## Pd2RhCa5 (Pbam)
r2SCAN results
real part of the dielectric constant at a wavelength of 633 nm: -3.6
imaginary relative permittivity (2nk) at 633 nm: 13

## Cd2OSe (P4/nmm)
SevenNet-0 (machine-learned potential) results
cell volume per atom: 19.2 Å^3/atom

## AlAg7F12 (P-1)
r2SCAN results
stiffness coefficient c24: 4.8 GPa
stiffness coefficient c25: -10.6 GPa
stiffness coefficient c26: 19.2 GPa
stiffness coefficient c34: 0.1 GPa
stiffness coefficient c35: -10.8 GPa
stiffness coefficient c36: 5.4 GPa

## VTiMg30O32 (P4/mmm)
r2SCAN+U results
in-plane (ab) electron effective mass: 0.37 m_0
electron effective mass along c: 0.38 m_0

## RuGd3 (Pnma)
r2SCAN results
volume magnetization μ0M: 2.41 T
Fermi-level spin polarization: -2 %

## Mo5Ta3 (I4mm), Ta-site vanadium (next to 8 Mo and 6 Ta), site fraction 1/12
PBEsol results
density of states N(E) averaged over approximately EF ± 0.4 eV: 0.530 states/eV per atom

## Ni2CuTeO6 (P1)
r2SCAN+U and HSE06 results
remark: signs depend on the cell's orientation
piezoelectric constant e31: -0.14 C/m2
piezoelectric constant e32: 0.01 C/m2
piezoelectric constant e33: -0.19 C/m2
piezoelectric constant e34: -0.64 C/m2
piezoelectric constant e35: 0.13 C/m2
piezoelectric constant e36: -0.06 C/m2

## ScZrPdAu (Pmm2)
r2SCAN results
n(Sc 3d) per atom summed over filled states: 1.8
Sc 3d-band center vs. EF (occupied states): -2.36 eV
n(Zr 4d) per atom summed over filled states: 3.1
Zr 4d-band center vs. EF (occupied states): -2.15 eV
n(Pd 4d) per atom summed over filled states: 9.2
Pd 4d-band center vs. EF (occupied states): -3.65 eV

## Pd2CsCl5 (Pnma)
r2SCAN+rVV10 results
cell volume per atom: 26.6 Å^3/atom
experimental value: volume = 27.29 Å³/atom (diffraction)

## La3GeSe2 (Immm)
rev-vdW-DF2 results
density of states N(E) averaged over approximately EF ± 0.4 eV: 0.346 states/eV per atom

## orthorhombic CaAg (001)/cubic BAs (111)B stack, lattice match 2
r2SCAN+rVV10 results
remark: this method failed a lab check: work of separation
W_sep: 1.88 J/m^2

## CaLaAuZn (F-43m)
SCAN results
cell volume per atom: 24.8 Å^3/atom